Calculated properties

When monoclinic RbK3As2O5 (Cm) is calculated with HSE06, the calculated band gap is 4.55 eV.

We ran LDA on tetragonal Al2Ir (P4/mmm) and found that its calculated band gap is 0.00 eV.

When rhombohedral Ta5Ni8(10-11) (R-3m) (4.1 Å thick) is calculated with optB88-vdW, the calculated band gap is 0.00 eV.

When tetragonal CaY2Ag3 (P4/mmm) is calculated with r2SCAN, the calculated band gap is 0.00 eV.

In the lab, unstrained NaLiZnS2 (alloy, P-3m1) shows a band gap of 3.41 eV (UV-Vis transmission). When trigonal NaLiZnS2 (P3m1) (+1.5% (0001) biaxial strain) is calculated with HSE06, the calculated band gap is 2.91 eV.

We ran HSE06 on monoclinic Lu6Ge4O17 (P2/c) and found that its calculated band gap is 5.38 eV.

When tetragonal PtCoSi (P4/nmm) is calculated with HSE06, the calculated band gap is 0.00 eV.

When BaMgAgGa (R3m) is calculated with N12, the calculated band gap is 0.00 eV.

When triclinic C24H12Cl4N4O2S8 (P-1) (under an applied pressure of 0.5 GPa) is calculated with HSE06+D3(BJ), the calculated band gap is 0.00 eV.

When orthorhombic Pt3Pd3Ag3In2Ga (Cmm2) is calculated with PBEsol, the calculated band gap is 0.00 eV.

When LaScO3 (Pnma) is measured, the band gap is 6.0 eV (onset of optical conductivity). When orthorhombic LaScO3 (Pnma) is calculated with an optimally tuned hybrid with spin-orbit coupling, the calculated band gap is 6.39 eV.

When rhombohedral AlBSb2 (R3m) is calculated with TASK, the calculated band gap is 0.18 eV.

We ran r2SCAN on Zr2Fe3Ir (P63/mmc) and found that its calculated band gap is 0.00 eV.

When Na3H2At (I4/mmm) (+2% biaxial strain in the (001) plane) is calculated with HSE06, the calculated band gap is 4.10 eV.

When tetragonal CaYS2(110) (P4/mmm) (11.0 Å thick) is calculated with HSE06, the calculated band gap is 0.00 eV.

When hexagonal SrPdTe(11-20) (P-6m2) (6.9 Å thick) is calculated with sX-LDA, the calculated band gap is 0.91 eV.

We ran r2SCAN on monoclinic Sc4W2Zn3C3 (C2/c) and found that its calculated band gap is 0.00 eV.

When tetragonal TaGaAs (P4/nmm) is calculated with r2SCAN, the calculated band gap is 0.00 eV.

When trigonal SrGeIrO6 (P-31c) is calculated with HSE06, the calculated band gap is 1.74 eV.

When tetragonal Zr2Sb2S (I4/mmm) is calculated with mTASK, the calculated band gap is 0.00 eV.

We ran HSE06 on orthorhombic TaNb5 (Cmmm) (with the lattice vectors of TaMo5) and found that its calculated band gap is 0.00 eV.

We ran HSE06 on monoclinic ordered In0.5Al0.5Cl3 (C2) and found that its calculated band gap is 5.21 eV.

We ran HSE06 on LaBSe3 (P21/c) and found that its calculated band gap is 1.82 eV.

We ran rev-vdW-DF2 on trigonal Hf3ZrS5Te3 (P3m1) (+0.8% (0001) biaxial strain) and found that its calculated band gap is 0.00 eV.